First-principles data

| formula | space group | case | theory | result | measured |
|---|---|---|---|---|---|
| CaMgSn₆ | P4/mmm, no. 123 | 119Sn Mössbauer spectrum | r2SCAN | mean isomer shift against CaSnO3 or SnO2 2.68 mm/s | - |
| α-SnS | Pnma | +2% uniaxial strain along [001], other dimensions held | HISS | calculated smallest direct gap 2.048 eV | unstrained SnS (alpha-SnS, orthorhombic Pnma): smallest direct gap 1.39 eV (single crystal, 27 K, spectroscopic ellipsometry) |
| Sc₂NiZn | P4/mmm, no. 123 | - | r2SCAN | bulk modulus 96 GPa | - |
| film of CaTiO₃ (001) [Pnma] on CuInS₂ (110) [I4̄2d] | - | - | r2SCAN+rVV10 | work of separation 1.10 J/m²; shortest distance across 2.19 Å; interface dipole -1.09 eV | - |
| reedmergnerite (NaSi₃BO₈) | - | - | r2SCAN | elastic constant (C45) 0.0 GPa; elastic constant (C46) 7.7 GPa; elastic constant (C56) -4.1 GPa | - |
| K₂SnO₂ | P1̄, no. 2 | - | r2SCAN+rVV10 | net moment 0.00 μB per atom | - |
| Ba₃Ca₂Ge₂N₆ | C2/c, no. 15 | - | r2SCAN | volume 18.2 Å³ per atom | - |
| NaYW2O8 | I-4 | - | r2SCAN | electron mass (in the ab plane) 1.8 m_e; electron mass (along c) 42 m_e | - |